DFT results

With DFT-LDA, we obtain for tetragonal BiCa2 (I4/mmm) a calculated energy gap of 0.0 eV.
With r2SCAN+rVV10, we obtain for monoclinic Br13Cs2P3Zn10 (Cm) a calculated energy gap of 2.6 eV.
Calculations on rhombohedral AlBN2 (R3m) (under biaxial strain of +3% in the (0001) plane) with MS2 yield a calculated energy gap of 3.5 eV.
Calculations on Rb2Po2O5 (Imm2) with HSE yield a calculated energy gap of 1.0 eV.
Calculations on a freestanding sheet of tin disulfide (two monolayers in the same orientation, sulfur above tin) with r2SCAN+D3(BJ) yield a calculated energy gap of 1.8 eV.
Calculations on rhombohedral Mo2O8PbTl2 (R-3m) with HSE yield a calculated energy gap of 4.2 eV.
With HSE06+D3, we obtain for NaCl-type tin monoselenide a calculated energy gap of 0.0 eV. When SnSe (orthorhombic GeS type, Pnma) is measured, the band gap is 0.9 eV.
Calculations on rhombohedral scandium aluminate (R32) with HSE yield a calculated energy gap of 6.4 eV.
With GW (G0W0 from PBE), we obtain for NaCl-type strontium sulfide (at p = 1 GPa) a calculated energy gap of 4.0 eV. As measured, SrS (Fm-3m) at ambient pressure has a band gap of 4.1 eV (298 K).
Calculations on cubic LuPtRuSc (F-43m) with r²SCAN yield a calculated energy gap of 0.0 eV.
With PBE0@PBE, we obtain for tetragonal B2NP (P-4m2) (under biaxial strain of -1% in the (001) plane) a calculated energy gap of 2.7 eV.
Calculations on BaCuH3 (I4/mcm) with r²SCAN yield a calculated energy gap of 0.0 eV.
With r2SCAN+D3(BJ), we obtain for hexagonal LiNa2O4Sb (P-6m2) a calculated energy gap of 0.0 eV.
Calculations on rhombohedral BInN2 (R3m) (at p = 1 GPa) with HSE06@PBE yield a calculated energy gap of 1.9 eV.
Calculations on orthorhombic copper aluminum disulfide (Pmc2_1) with HSE yield a calculated energy gap of 2.9 eV. As measured, CuAlS2 (I-42d) has a band gap of 3.49 eV (300 K, optical).
With HSE, we obtain for tetragonal BiF8NaPd2 (I422) a calculated energy gap of 3.2 eV.
With r²SCAN, we obtain for Ca2MnCuSi2 (P4/nmm) a calculated energy gap of 0.0 eV.
Calculations on tetragonal Bi3O2S4Y (P4mm) with HSE yield a calculated energy gap of 1.0 eV.
Calculations on monoclinic Ag2Cu3NiSn2 (Pm) (uniaxial strain ∥ [001]: +3%) with r²SCAN yield a calculated energy gap of 0.0 eV.
With HSE, we obtain for rhombohedral AlBP2 (R3m) a calculated energy gap of 1.2 eV.
Calculations on YbCrO3 (Pnma) with r2SCAN+U yield a calculated energy gap of 0.2 eV.
Calculations on MgSb2Se4 (Fd-3m) with HSE yield a calculated energy gap of 1.3 eV.
Calculations on cubic Ag2MgZn (Fm-3m) with rSCAN yield a calculated energy gap of 0.0 eV.
Calculations on w-BN (P63mc) (-1.2% biaxial strain in the (10-10) plane) with r²SCAN yield a calculated energy gap of 5.7 eV. As measured, unstrained BN (hexagonal, P63/mmc) has a band gap of 5.97 eV (single crystal).
With PBE+D3, we obtain for SrCa3O4 (Pm-3m) a calculated energy gap of 3.4 eV.
Calculations on Al3AsSb2 (P3m1) with HSE06@PBE yield a calculated energy gap of 1.0 eV.
With HSE, we obtain for tetragonal BBeLaO4 (I-4) a calculated energy gap of 6.8 eV.
With r²SCAN, we obtain for tetragonal As2Mn2NiPd (P4/nmm) a calculated energy gap of 0.0 eV.
With GGA-PBE, we obtain for Ta3PdS (P4/nmm) a calculated energy gap of 0.0 eV.
With DFT-LDA, we obtain for tetragonal GeSiSn2 (P-4m2) (uniaxial strain ∥ [001]: +2%) (remark: doubtful: the gap is so narrow that the bands may be crossed or inverted) a calculated energy gap of 0.1 eV.
With HSE, we obtain for trigonal CeCl6Rb2 (P-3m1) a calculated energy gap of 3.1 eV.
With GGA-PBE, we obtain for Zn2Hg2S3Se (Pmm2) (+0.8% uniaxial strain along [100]) a calculated energy gap of 0.3 eV.